DFT results

Q: What does PBEsol give for FH4Na5 in R-3m (under biaxial strain of +0.5% in the (0001) plane)?
A: The calculated smallest direct gap is 4.131 eV.

Task: estimate the r2SCAN result for B2HfV in Amm2.
Answer: electron-phonon coupling constant λ 0.306 and electronic mean free path ℓ at 300 K 7.444 nm

Q: What does r2SCAN give for Pd6PtSc in P4/mmm?
A: The Sc 3d projected DOS at the Fermi level (states/eV per Sc atom) is 0.19, the Pd 4d projected DOS at the Fermi level (states/eV per Pd atom) is 0.97 and the Pt 5d projected DOS at the Fermi level (states/eV per Pt atom) is 1.36.

Experiment gives C4H5O4NS (P-1) a volume of 10.29 Å³/atom (150 K, diffraction).
Q: What does r2SCAN+rVV10 give for C4H5O4NS in P-1?
A: The volume is 10 Å3/atom.

Task: estimate the r2SCAN with HSE06 band edges result for an oxygen vacancy defect (Vac(O)) in TeO2 (tellurium dioxide) in Fdd2 (at the chemical potential limit most favorable to the defect) (remark: further charges may be stable).
Answer: formation energy (E_F = E_g/2) 1.16 eV

Q: What does r2SCAN+rVV10 give for a random solid solution of PbxGe1−xTe (x = 0.743) in Fm-3m (remark: The cell didn't keep the structure that is given, since the atoms of one kind of site moved 0.10 Å together, so its values are those of a distorted form)?
A: The avg. interatomic distance for bonded Pb–Te pairs is 3.24 Å and the avg. interatomic distance for bonded Ge–Te pairs is 3.11 Å.

Q: What does r2SCAN give for In2Sn2Sr in P-3m1?
A: The unscreened Drude plasma frequency ħω_p is 2.46 eV, the smallest principal value of unscreened ħω_p is 1.77 eV, the first (lowest) plasmon energy is 11.70 eV, the α_s (opaque sample) is 48 %, the visible light transmission (VLT) through a 10 nm film is 13 % and the spectral extent of optical hyperbolicity is 0.00 eV.

Q: What does HSE06+SOC give for AlPd2SbZr2 in I-42d?
A: The thermopower S (undoped, a direction, 600 K) is -306 μV/K, the thermopower S (undoped, a direction, 900 K) is -237 μV/K, the Seebeck tensor component S_cc at 600 K without doping is -560 μV/K and the Seebeck tensor component S_cc at 900 K without doping is -414 μV/K.

Task: estimate the r2SCAN result for orthorhombic zinc monoarsenide.
Answer: number of electrons in occupied 3d states per Zn atom 10, mean energy of the filled zinc 3d states measured from the valence band edge -7.51 eV, number of electrons in occupied 4s states per As atom 1.8, mean energy of the filled arsenic 4s states measured from the valence band edge -11.20 eV, number of electrons in occupied 4p states per As atom 4.1 and mean energy of the filled arsenic 4p states measured from the valence band edge -3.33 eV

Q: What does r2SCAN give for an interstitial carbon atom (C(i)) in amorphous O-Zn-Sn (20 at.% Zn and 20 at.% Sn, balance O) (site-mean value, E_F = 0 eV relative to the VBM, graphite as the carbon reservoir) (remark: the same calculation in HSE06 failed its lab check; a learned potential made the glass)?
A: The E_f (q = +4) is -3.71 eV, the E_f (q = +2) is -1.22 eV and the E_f (q = 0) is 2.36 eV.

Task: estimate the r2SCAN result for CuGa2Mn3 in P-3m1 (remark: the magnetic order is undecided).
Answer: largest site-resolved magnetic moment 3.68 Bohr magnetons, net magnetization 0.48 T, spin polarization ratio at the Fermi energy (absolute value) 17 % and FM stabilisation energy against the most favourable competing order -7 meV per magnetic atom

Task: estimate the r2SCAN result for TiTa5C6 in C2/m.
Answer: reflectance at a wavelength of 450 nm 30 %, reflectance at a wavelength of 550 nm 42 %, reflectance at a wavelength of 633 nm 57 % and reflectance at a wavelength of 650 nm 58 %

Task: estimate the r2SCAN+rVV10 result for AlAs3NaSr2 in C2/m.
Answer: ΔE_hull 0.0 meV/atom, E_coh 3.64 eV per atom and mass density 4.16 g/cm3

When HgTe (F-43m) is measured, the bulk modulus is 45.5 GPa.
Q: What does PBEsol give for wurtzite HgTe in P63mc?
A: The bulk elastic modulus is 42 GPa.

Q: What does r2SCAN give for B3CsO9Zn4 in P2/c?
A: The principal component of the electric field gradient at the cesium site is 12.1 ×10²¹ V/m², the η_Q(Cs) is 0.37, the absolute value of eQV_zz/h at the cesium nucleus is 1.00 MHz and the Cs NQR frequency ν_NQR (highest line) is 0.212 MHz.

Q: What does r2SCAN give for SrMgNiGe2 in I-4m2?
A: The Drude plasma frequency is 4.15 eV, the v_F,rms is 5.41 ×10⁵ m/s, the ρλ is 16.0 ×10⁻¹⁶ Ω m², the lowest plasma frequency ω_p is 4.10 eV, the max. plasma freq. is 4.24 eV and the best-axis ρλ is 15.0 ×10⁻¹⁶ Ω m².

Task: estimate the r2SCAN result for VPd3/diamond(110).
Answer: specific interfacial energy 3.99 J m⁻²

Task: estimate the MS-B86bl result for ordered MoS0.5Se0.5Te in Pm (remark: doubtful: it includes the strain energy of another functional's geometry).
Answer: ΔE_f -0.4 eV per atom

Q: What does WC give for GaMg3N in Pm-3m?
A: The minimum optical phonon frequency ω_min at the Γ point (imaginary modes negative) is 152.4 1/cm.

Task: estimate the r2SCAN result for Ni5RuSc6 in Cmmm.
Answer: stiffness coefficient c11 195 GPa, stiffness coefficient c12 82.1 GPa, stiffness coefficient c13 91.2 GPa, stiffness coefficient c22 193 GPa, stiffness coefficient c23 92.1 GPa and stiffness coefficient c33 182 GPa

Task: estimate the rVV10 result for SnZnTe2 in P3m1.
Answer: minimum optical phonon frequency ω_min at the Γ point (imaginary modes negative) 18.07 1/cm

Q: What does r2SCAN+rVV10 give for AgCl6IrTl2 in Fm-3m?
A: The avg. Bader vol. (Tl) is 30.7 Å^3, the avg. Bader vol. (Ag) is 16.8 Å^3, the avg. Bader vol. (Ir) is 14.7 Å^3 and the avg. Bader vol. (Cl) is 25.3 Å^3.

Experiment gives GePdS3 (monoclinic) a density of 4.298 g/cm³ (X-ray density).
Q: What does r2SCAN+rVV10 give for GePdS3 in Cmc21?
A: The mass density is 4.26 g/cm3.

Q: What does r2SCAN give for CaCu4Ga in Cmmm?
A: The bulk elastic modulus is 100 GPa.